First-principles data

| Formula | Space group | Case | lab value | Functional | Result |
|---|---|---|---|---|---|
| Mo2ZrB4 | Immm, orthorhombic | - | - | r2SCAN | a 3.130 Å; lattice constant b 3.291 Å; cell length c 13.93 Å; density 7.552 g/cm³; average distance from each atom to its closest neighbor 2.063 Å; shortest interatomic contact 1.826 Å |
| Hg2Zn2TeSe3 | Cm, monoclinic | - | - | r2SCAN | a 7.336 Å; lattice constant b 4.240 Å; cell length c 14.33 Å; density 6.780 g/cm³; average distance from each atom to its closest neighbor 2.566 Å; average distance d_avg from Te to the 4 nearest atoms 2.738 Å |
| La2Pd3InSi4 | P-4m2 | - | - | r2SCAN | a 4.292 Å; cell length c 10.41 Å |
| ZnCu5Pt2 | Pbam, orthorhombic | - | - | r2SCAN | a 5.253 Å; lattice constant b 10.50 Å; cell length c 3.678 Å |
| Zn2Hg2CdTe5 | Cm, monoclinic | - | - | PBEsol | a 7.746 Å; lattice constant b 4.472 Å; cell length c 18.50 Å |
| Zn5CdSSe5 | P3m1, trigonal | under uniaxial strain of -0.8% in the [11-20] direction | - | HSE06 | a 4.044 Å; cell length c 19.94 Å; density 5.120 g/cm³; average distance from each atom to its closest neighbor 2.451 Å; smallest first-neighbour distance of selenium 2.468 Å; longest Se–neighbour distance in the first coordination sphere 2.652 Å |
| GaCa5Ge2 | I4/mcm, tetragonal | - | - | r2SCAN | a 7.754 Å; cell length c 14.96 Å |
| Zr2HfSSe5 | P3m1, trigonal | Se-site Cl (site 3 of 5), 1/20 substitution | - | r2SCAN+D3(BJ) | a 3.742 Å; cell length c 18.38 Å; average bond length at the dopant site (3 nearest neighbors) 2.669 Å; change in average atomic volume -0.719 % |
| MgV5O12 | C2 | +1% uniaxial strain along [100] | - | HSE06 | a 10.10 Å; lattice constant b 8.998 Å; cell length c 5.776 Å; density 3.191 g/cm³; average distance from each atom to its closest neighbor 1.715 Å; smallest first-neighbour distance of magnesium 2.060 Å |
| Pd6La2B | R-3m, rhombohedral | B-site Al, 1/4 substitution | - | r2SCAN | a 5.905 Å; cell length c 16.00 Å; average bond length at the dopant site (6 nearest neighbors) 2.501 Å; change in average atomic volume 2.420 % |
| bismuthinite (Bi2S3) | Pnma, orthorhombic | - | a = 11.269, b = 3.972, c = 11.129 Å (diffraction, on the paper's own axes) | SCAN | a 11.545 Å; lattice constant b 3.996 Å; cell length c 11.142 Å |
| rock-salt CaS | - | - | a = 5.7 Å (rock salt) | PBE | a 5.712 Å |
| NiCr3P4 | Pm, monoclinic | - | - | PBEsol | a 5.269 Å; lattice constant b 3.035 Å; cell length c 5.893 Å; density 5.966 g/cm³; average distance from each atom to its closest neighbor 2.275 Å |
| Tl4SnSe8 | R3m | -2.25% uniaxial strain along [0001] | - | r2SCAN | a 8.213 Å; cell length c 19.45 Å; density 6.876 g/cm³; average distance from each atom to its closest neighbor 2.703 Å; smallest first-neighbour distance of selenium 2.649 Å; longest Se–neighbour distance in the first coordination sphere 2.930 Å |
| Fe2SrAs2 | I4/mmm, tetragonal | - | a = 3.92, c = 12.36 Å (tetragonal, 298 K) | LDA | a 3.893 Å; cell length c 11.059 Å |
| VNbF6 | I4/mmm, tetragonal | - | - | PBEsol | a 5.642 Å; cell length c 7.916 Å; density 3.398 g/cm³; average distance from each atom to its closest neighbor 1.980 Å; smallest first-neighbour distance of niobium 1.986 Å; longest Nb–neighbour distance in the first coordination sphere 2.005 Å |
| CrAs | Pnma | - | a = 5.741, b = 3.486, c = 6.222 Å (diffraction, on the paper's own axes) | vdW-DF-cx | a 5.481 Å; lattice constant b 3.570 Å; cell length c 6.039 Å |